DFT results

When orthorhombic VCrSi$_4$ (No. 65) is calculated with r2SCAN meta-GGA, the highest vibration at Γ, without the longitudinal shift is 448 cm⁻¹, the lowest optical vibration is 217 cm⁻¹ and the root-mean-square frequency of the vibrations is 316 cm⁻¹.

We ran r2SCAN meta-GGA on Gd2Ru2Al (Cmce) and found that its largest atomic moment is 7.10 μB, its magnetisation is 1.62 T, its size of the spin polarisation at Fermi level is 33 % and its lead of parallel spins over the best other order is 18 meV per magnetic atom.

We ran DFT (PBEsol) on tetragonal LuFe$_2$Si$_2$ (No. 139) (remark: the magnetic order is undecided) and found that its largest atomic moment is 0.29 μB, its magnetisation is 0.00 T, its size of the spin polarisation at Fermi level is 0.0 % and its lead of parallel spins over the best other order is -1 meV per magnetic atom.

When antifluorite Li$_2$Se (under 3 GPa pressure) is calculated with r²SCAN+D4, the volume is 16.4 Å³/atom. As measured, Li2Se (Fm-3m) at ambient pressure has a volume of 18.05 Å³/atom (diffraction).

We ran r2SCAN meta-GGA on AlB2-type NbB$_2$ (No. 191) and found that its shear modulus is 209.9 GPa and its Young's modulus is 510 GPa. In the lab, NbB2 (P6/mmm) shows a Young's modulus of 630 GPa.

When vacancy-ordered double perovskite Cs$_2$TeCl$_6$ ((001) biaxial strain, ε = -1%) is calculated with r2SCAN meta-GGA, the static permittivity is 6.6.

We ran HSE06 hybrid DFT on cubic RbMnFeF$_6$ (No. 216) and found that its largest atomic moment is 4.27 μB, its magnetisation is 0.00 T and its lead of parallel spins over the best other order is -95 meV per magnetic atom.

When 2H-SiC (No. 186) (+3% equibiaxial strain in (0001), other strain components zero) is calculated with GW (G0W0 from PBE), the calculated band gap is 3.27 eV. In experiments on unstrained SiC (2H, P63mc), the band gap is 3.2 eV.

We ran GFN1-xTB (tight binding) on hexagonal BN (No. 187) ((0001) biaxial strain, ε = -2%) and found that its volume is 8.9 Å³/atom. Experiment gives unstrained BN (F-43m) a volume of 5.91 Å³/atom (diffraction).

We ran r2SCAN meta-GGA on hexagonal Cs$_{15}$Mn$_2$O$_3$ (No. 174) and found that its density is 1.78 g/cm³, its energy above competing phases is 55 meV/atom, its cohesive energy is 1.79 eV/atom and its states at Fermi level is 0.74 per eV per atom.

We ran SevenNet-l3i5 (machine-learned potential) on rhombohedral CuTlF$_4$ (No. 166) (remark: without LO-TO splitting) and found that its top optical phonon is 376 cm-1.

When cubic NiRuAl$_2$ (No. 225) is calculated with DFT (PBEsol), the volume is 12.5 Å³/atom.

We ran a learned potential, quasi-harmonic to first order, on a structure that the potential relaxed and DFT didn't on orthorhombic Ca$_3$Au$_4$Zn$_2$Ga$_5$ (No. 71) and found that its mean linear thermal expansion at 300 K by a learned potential is 16.8 10⁻⁶/K, its mean Grüneisen parameter at 300 K by a learned potential is 1.86, its thermal pressure coefficient at 300 K by a learned potential is 3.88 MPa/K, its thermal expansion along a at 300 K by a learned potential is 15.6 10⁻⁶/K, its thermal expansion along b at 300 K by a learned potential is 4.5 10⁻⁶/K and its thermal expansion along c at 300 K by a learned potential is 30.2 10⁻⁶/K.

When half-Heusler TiNiGe (F-43m) (at 12 GPa) is calculated with DFT (PBEsol), the lowest optical phonon at the zone centre (negative if imaginary) is 275.4 cm⁻¹, the mean lattice thermal conductivity at 300 K is 33.64 W/(m K) and the mean lattice thermal conductivity at 300 K with a single isotope of each element is 37.39 W/(m K).

When monoclinic PtAuSn$_6$Bi$_2$ (No. 5) is calculated with r²SCAN+rVV10, the density of states within about 0.2 eV of the Fermi level is 0.388 states/eV per atom.

We ran r²SCAN+rVV10 on rhombohedral CdZr(BO$_3$)$_2$ (No. 148) and found that its density is 4.91 g/cm³, its energy above competing phases is 7 meV/atom and its cohesive energy is 6.45 eV/atom.